Compound; Symmetry; Case; Functional; Atomic volume [Å³ per atom]; experiment
rhombohedral barium gadolinium oxide (Ba3Gd4O9); R3, No. 146; -; PBE; 18.0; -
zinc-blende ZnS; -; at 12 GPa; PBEsol; 17.1; ZnS (F-43m) at ambient pressure: volume 19.09 Å³/atom (diffraction)